## Y2Ru3IrGe4 in P-4m2
DFT (r2SCAN) results
electrons per atom (filled shells, Y 4d): 1.9
band centre from the Fermi level (filled shells, Y 4d): -2.71 eV
electrons per atom (filled shells, Ru 4d): 7.5
band centre from the Fermi level (filled shells, Ru 4d): -2.32 eV
electrons per atom (filled shells, Ir 5d): 8.1
band centre from the Fermi level (filled shells, Ir 5d): -3.23 eV

## Sn4SiGe5 in Imm2, -2% biaxial strain in the (010) plane
DFT (r2SCAN) results
calculated band gap: 0.00 eV

## LiCa3OsO6 in R-3c, #167
HSE06+D3 results
volume: 11.6 Å³ per atom
observed: volume = 12.17 Å³/atom (290 K, diffraction)

## La3MnSi2 in Pnma, #62
DFT (r2SCAN) results
states at the Fermi level: 0.49 per eV per atom

## Sn3Ge2 in Cm, +2.4% shear strain between [100] and [010]
DFT (r2SCAN) results
mean distance to the nearest neighbour: 2.801 Å
shortest distance from Sn to its first shell of neighbours: 2.805 Å
longest distance from Sn to its first shell of neighbours: 3.585 Å

## ZnIn2Se4 in P-42m
DFT (r2SCAN) results
remark: signs depend on the cell's orientation
second-harmonic coefficient (d14): 40.8 pm/V

## Mg3Sb2 (111) surface in Ia-3, #206
DFT (r2SCAN) results
surface energy: 0.43 J/m²

## ordered Cs0.5K0.5HBr2 in I422, #97
DFT (LDA) results
energy of formation: -1.32 eV per atom

## BiInSe2Te in R-3m, #166
HSE06+D3 results
calculated smallest direct gap: 1.211 eV

## MnPO4 in P-1
r²SCAN+U results
mean spins with what they induce (Mn): 4 μB

## Ca3Hf2ZrP6 in C2/m, #12
DFT (r2SCAN) results
interband ε2 (0.5 eV): 1.0
interband ε2 (0.75 eV): 0.23
interband ε2 (1 eV): 3.5
interband ε2 (1.25 eV): 17
interband ε2 (1.5 eV): 19
interband ε2 (2 eV): 15

## N4S5 in P21, #4
optB86b-vdW results
calculated smallest direct gap: 0.865 eV

## RbHfF5 in Cmce, #64, Sc substitutional on Hf
DD-RSH-CAM results
transition level above valence band (+1/0): 2.69 eV
transition level below conduction band (+1/0): 10.51 eV
transition level above valence band (0/-1): 4.09 eV
transition level below conduction band (0/-1): 9.10 eV

## half-Heusler TiCoSb
r²SCAN+D3 results
energy of formation: -0.69 eV per atom

## ordered Sr0.25Ca0.75SnO3 in Pm, #6
hybrid DFT (HSE06) results
calculated least direct gap: 4.10 eV

## monoclinic ZrO2 in P21/c, Nb on Zr's site
hybrid DFT (HSE06) results
transition level above valence band (+1/0): 3.79 eV
transition level below conduction band (+1/0): 1.42 eV
transition level above valence band (0/-1): 4.43 eV
transition level below conduction band (0/-1): 0.77 eV

## Pd8AuTe2 in C2/m, #12
DFT (r2SCAN) results
volume: 16.9 Å³ per atom

## Ba3AgBi4O12 in Im-3m
DFT (r2SCAN) results
contrast of the reflectance between polarisations at 633 nm: 0 points
mean ε2 of the transitions between bands from 800 to 2500 nm: 0.7
mean absorption of a small sphere in water from 700 to 1350 nm: 42.1 μm² per μm³
mean absorption of a small sphere in water from 400 to 700 nm: 6.1 μm² per μm³

## Na2AlBO4 in P21/c
DFT (r2SCAN) results
density: 2.91 g/cm³
cohesive energy: 5.45 eV/atom

## Cs8As2Se in Immm, #71
r²SCAN+rVV10 results
electron mass (along c): 0.33 m_e
electron mass (along a): 0.37 m_e
electron mass (along b): 0.38 m_e

## pyroxene SrCoGe2O6
DFT (r2SCAN) results
shear modulus: 50 GPa
Young's modulus: 131 GPa

## InSnSb in P3m1, #156
r²SCAN+rVV10 results
states at the Fermi level per eV per atom of its element (In 5s): 0.095
states at the Fermi level per eV per atom of its element (In 5p): 0.30
states at the Fermi level per eV per atom of its element (Sn 5s): 0.077
states at the Fermi level per eV per atom of its element (Sn 5p): 0.28
states at the Fermi level per eV per atom of its element (Sb 5s): 0.041
states at the Fermi level per eV per atom of its element (Sb 5p): 0.24

## amorphous hafnium titanium lanthanum oxide (Ti/(Hf+Ti+La) = 0.27, La/(Hf+Ti+La) = 0.13)
DFT (r2SCAN) results
remark: a learned potential made the glass
static dielectric constant: 21.839

## CaPd2As2 in P4/nmm, #129
DFT (r2SCAN) results
interband ε2 (3 eV): 6.3
interband ε2 (5 eV): 6.4